Computed values

Bi2NiMnO6 [C2/c] by r2SCAN+U → net magnetic moment μ 0.50 μ_B/atom [measured: Bi2NiMnO6 (monoclinic rock-salt ordered double perovskite, C2): saturation moment per atom 0.41 μB (ceramic, 5 K, SQUID magnetometry)]